Formula & Space group & Case & experimental value & Method & Remark & Result \\
\hline
KPo4Te3 & R-3m, #166 & - & - & r2SCAN+rVV10 & the magnetic order is undecided & magnetization M 0.12 Bohr magnetons per atom \\
Hf3Ta2S2Se8 & Cm, #8 & - & - & LDA & - & N(E) within ~0.4 eV of EF 0.328 states/eV per atom \\
Mg10Si3O14(OH)4 & Pnn2, #34 & - & Mg10Si3O14(OH)4 (superhydrous B, Pnnm): shear modulus = 96.99 GPa (Hill average of single-crystal elastic constants), Poisson's ratio = 0.24 (Hill average of single-crystal elastic constants) & MS2 & - & G_iso 97.6 GPa; isotropic modulus of elasticity E 241 GPa; Poisson coefficient ν in the isotropic approximation 0.236; elastic modulus C11 278 GPa; elastic modulus C12 71.3 GPa; elastic modulus C13 96.7 GPa \\
In2VF4 & Pbam, #55 & - & - & r2SCAN+U & - & zz component of the In electric-field-gradient tensor in its principal axis system 6.84 ×10²¹ V/m²; electric field gradient asymmetry η at the indium nucleus 0.07; size of the In NMR quadrupolar coupling CQ 128 MHz; highest In NQR frequency 21.3 MHz; zz component of the V electric-field-gradient tensor in its principal axis system -2.14 ×10²¹ V/m²; electric field gradient asymmetry η at the vanadium nucleus 0.92 \\
Sr5Bi3N & I4/mcm, #140 & - & - & r2SCAN+rVV10 & - & D_calc 5.95 g/cm^3; ΔE vs. competing phases 42 meV atom⁻¹; crystal binding energy relative to isolated atoms 3.50 eV/atom \\
Y6PSe2S3 & C2/m, #12 & - & - & r2SCAN & - & maximum ρλ over the transport axes 23.1 ×10⁻¹⁶ Ω m² \\
MgMnCo2 & P4/mmm, #123 & -2.25% isotropic strain within the (001) plane & - & HSE06 & doubtful: it relaxed to a cell whose proportions differ from the given one's by over 8% & N(E) within ~0.2 eV of EF 0.420 states/eV per atom; spin polarisation in the vicinity of the Fermi level -31.69 %; largest atomic spin magnetic moment 4.079 μ_B; energy relative to the unstrained structure 5.485 meV atom⁻¹; average in-plane normal stress (+ tensile, − compressive) -2.629 GPa \\
Nd3Au3Bi4 & I-43d & at 300 K & - & r2SCAN+rVV10 & - & frequency at 50% cumulative lattice thermal conductivity for 100 nm grains 30 cm⁻¹; frequency at 90% cumulative lattice thermal conductivity for 100 nm grains 80 cm⁻¹ \\
Ba2IrO4 & I4/mmm, #139 & - & - & PBEsol & - & G-modulus 55 GPa; E 145 GPa \\
I4/mmm NbGa3(001)/P-4m2 Ga2AsP(100) [zincblende (110)] stack & - & - & - & r2SCAN+rVV10 & this method failed a lab check: work of separation & separation work 1.58 J/m^2 \\
MnPdRhSe4 & Cm, #8 & - & - & r2SCAN & - & per-atom electron population of the occupied Se(4p) states 4.5; occupied Se 4p band center relative to the Fermi level -3.92 eV \\
BaZnF4 & Pnma, #62 & - & BaZnF4 (Cmc21): volume = 14.79 Å³/atom (50 K, diffraction) & r2SCAN & - & V/N 14.8 A^3/atom \\
CsK2Mn(PO4)2 & C2/m, #12 & - & - & r2SCAN+U & - & conduction-band effective mass at 13° from [101] 26 m₀; me* along b 43 m₀ \\
Sr2Pt3CuSb4 & P-4m2, #115 & - & - & r2SCAN & - & per-atom electron population of the occupied Sb(5p) states 3.7; occupied Sb 5p band center relative to the Fermi level -3.68 eV \\
Hf2Se3 & Cc, #9 & - & - & r2SCAN & - & ⟨q_Bader⟩(Hf) 1.83 e; ⟨q_Bader⟩(Se) -1.22 e \\
Cr2Nb5O4 & I4/mmm & - & - & r2SCAN & - & magnetization M 0.07 Bohr magnetons per atom \\
Sc2Pt2In & Immm & - & - & r2SCAN & - & plasma frequency 3.95 eV; rms electron group velocity at EF 4.97 ×10⁵ m/s; product of electrical resistivity ρ and carrier mean free path λ 17.8 ×10⁻¹⁶ Ω m²; lowest free-carrier plasma energy 2.22 eV; ωp,max 5.22 eV; ρ0λ along the best axis 11.5 ×10⁻¹⁶ Ω m² \\
ThMg3Rh4 & R-3m, #166 & - & - & r2SCAN & - & interband contribution to ε2 at 0.5 eV 29; interband contribution to ε2 at 0.75 eV 24; interband contribution to ε2 at 1 eV 38; interband contribution to ε2 at 1.25 eV 37; interband contribution to ε2 at 1.5 eV 27; interband contribution to ε2 at 2 eV 24 \\
Sr3In3Ga2 & Cmcm, #63 & - & - & r2SCAN & - & zz component of the Ga electric-field-gradient tensor in its principal axis system 1.11 ×10²¹ V/m²; electric field gradient asymmetry η at the gallium nucleus 0.07; size of the Ga NMR quadrupolar coupling CQ 4.58 MHz; highest Ga NQR frequency 2.29 MHz \\
FrAtBr2 & R-3m, #166 & - & - & r2SCAN shifted to the HSE06 gap+SOC & - & real part of the refractive index at 589 nm with the electric field perpendicular to c 1.84; refractive index nc at 589 nm 2.63 \\
MgGeSb2 & I-42d & electrons & - & r2SCAN+SOC & The undoped crystal's own electrons and holes change the coefficient by 10 μV/K or more up to 10¹⁸ per cm³ at 600 K and up to 10¹⁹ at 900 K, and the second set's often at heavier doping and lower temperature too. Those values hang on the gap, and on giving electrons and holes the same relaxation time. r2SCAN usually makes a gap too narrow. HSE06 gives these bands a gap of 0.87 eV & max. power factor/τ (T = 300 K) 22 ×10¹⁰ W/(m K² s); max. power factor/τ (T = 600 K) 54 ×10¹⁰ W/(m K² s); max. power factor/τ (T = 900 K) 75 ×10¹⁰ W/(m K² s) \\
Cs2NaMnF6 & C2/m, #12 & - & - & r2SCAN+U & - & rms vibrational amplitude of Cs in the a direction at 298 K 0.124 Å; RMS atomic displacement (Cs, b axis, 298 K) 0.123 Å; rms vibrational amplitude of cesium in the c direction at 298 K 0.134 Å; rms vibrational amplitude of Na in the a direction at 298 K 0.117 Å; RMS atomic displacement (Na, b axis, 298 K) 0.121 Å; rms vibrational amplitude of sodium in the c direction at 298 K 0.112 Å \\
Au3SnP7 & P2_1/m, #11 & - & - & r2SCAN & - & formation energy -0.14 eV/atom \\
Rb2LaHgF8 & P-1, #2 & - & - & r2SCAN & - & unsigned on-site spin magnetic moment (Hg, w/ SOC) 0.32 μ_B; total spin magnetic moment with spin-orbit coupling 0.97 μB per formula unit \\